[experimental] CsC4O3N2H4I (P-1, Z = 2, 293 K, diffraction): unit cell volume = 466.3 Å³, or 15.54 Å³ per atom
[experimental] PuSb (Fm-3m, Z = 4, 300 K): unit cell volume = 243 Å³, or 30.37 Å³ per atom
[experimental] Sb2Te2Se (alloy, R-3m, hexagonal axes, 15 atoms per cell, powder XRD): unit cell volume = 454 Å³, or 30.26 Å³ per atom
[experimental] Zr5AlSn3 (P63/mcm, 18 atoms per cell): unit cell volume = 380.9 Å³, or 21.16 Å³ per atom
[experimental] Co2Nb (MgCu2 type, Fd-3m, Z = 8): unit cell volume = 311.3 Å³, or 12.97 Å³ per atom
[experimental] CoCO3 (calcite structure, R-3c, hexagonal axes, Z = 6, powder, 300 K, energy-dispersive XRD): unit cell volume = 281.7 Å³, or 9.39 Å³ per atom
[experimental] PrCo2Ge2 (CeAl2Ga2 type, I4/mmm, Z = 2): unit cell volume = 166.8 Å³, or 16.68 Å³ per atom
[experimental] Mg2Ge (antifluorite, Fm-3m, Z = 4): unit cell volume = 260.3 Å³, or 21.69 Å³ per atom
[experimental] MnC6O4N8H12 (P-1, 31 atoms per cell, 293 K, diffraction): unit cell volume = 312.4 Å³, or 10.08 Å³ per atom
[experimental] Ni2MnGa (L2_1, Fm-3m, 16 atoms per cell, 293 K, read from a figure, depends on cooling time, X-ray diffraction): unit cell volume = 197.8 Å³, or 12.37 Å³ per atom
[experimental] CuSbF6 (R-3, hexagonal axes, Z = 3, single crystal, single-crystal XRD): unit cell volume = 354 Å³, or 14.75 Å³ per atom
[experimental] TaCo2 (MgCu2 type, Fd-3m, Z = 8): unit cell volume = 309.6 Å³, or 12.90 Å³ per atom
[experimental] Rh (fcc, Fm-3m, 4 atoms per cell, 293 K): unit cell volume = 55.01 Å³, or 13.75 Å³ per atom
[experimental] AlF3 (Cmcm, Z = 12, diffraction): unit cell volume = 593.4 Å³, or 12.36 Å³ per atom
[experimental] TlIn5S7 (P21/m, 26 atoms per cell, diffraction): unit cell volume = 599.4 Å³, or 23.05 Å³ per atom
[experimental] CaLi2 (MgZn2 type (C14), P63/mmc, 12 atoms per cell): unit cell volume = 346.1 Å³, or 28.84 Å³ per atom
[experimental] GaMo3 (Pm-3n, 8 atoms per cell, 35 K, diffraction): unit cell volume = 120.4 Å³, or 15.05 Å³ per atom
[experimental] Cs3Mn3V4O16 (P-1, 26 atoms per cell, diffraction): unit cell volume = 431.7 Å³, or 16.60 Å³ per atom
[experimental] Ca3Al2(SiO4)3 (Ia-3d, 160 atoms per cell, 294.6 K, X-ray powder diffraction at 21.4 °C): unit cell volume = 1664 Å³, or 10.40 Å³ per atom
[experimental] GdGa2 (P6/mmm, 3 atoms per cell, diffraction): unit cell volume = 63.89 Å³, or 21.30 Å³ per atom
[experimental] AlCuY (Fe2P type, P-62m, 9 atoms per cell): unit cell volume = 172.8 Å³, or 19.20 Å³ per atom
[experimental] BePd (Pm-3m, 2 atoms per cell, diffraction): unit cell volume = 22.26 Å³, or 11.13 Å³ per atom
[experimental] Si3N4 (α, P31c, Z = 4, powder, X-ray and electron diffraction): unit cell volume = 294.1 Å³, or 10.50 Å³ per atom
[experimental] Fe3Mo3C (cubic M6C, Fd-3m, Z = 16): unit cell volume = 1375 Å³, or 12.28 Å³ per atom
[experimental] PH6N3O (P21/c, Z = 4, diffraction): unit cell volume = 398.1 Å³, or 9.05 Å³ per atom
[experimental] LaGe5 (Immm, Z = 2, single crystal, single-crystal X-ray diffraction): unit cell volume = 253.5 Å³, or 21.13 Å³ per atom
[experimental] C5H9NO5Rh (P-1, Z = 2, diffraction): unit cell volume = 410.7 Å³, or 9.78 Å³ per atom
[experimental] TiRu (B2, Pm-3m, 2 atoms per cell): unit cell volume = 28.93 Å³, or 14.47 Å³ per atom
[experimental] LiAg3Ru2O6 (C2/m, 24 atoms per cell, 298 K, diffraction): unit cell volume = 296.7 Å³, or 12.36 Å³ per atom
[experimental] FeCo2O4 (spinel, Fd-3m, 56 atoms per cell): unit cell volume = 562.3 Å³, or 10.04 Å³ per atom
[experimental] CdTe (F-43m, Z = 4): unit cell volume = 272.3 Å³, or 34.04 Å³ per atom
[experimental] K3Sb2Au3 (R-3m, hexagonal axes, 24 atoms per cell, diffraction): unit cell volume = 715.9 Å³, or 29.83 Å³ per atom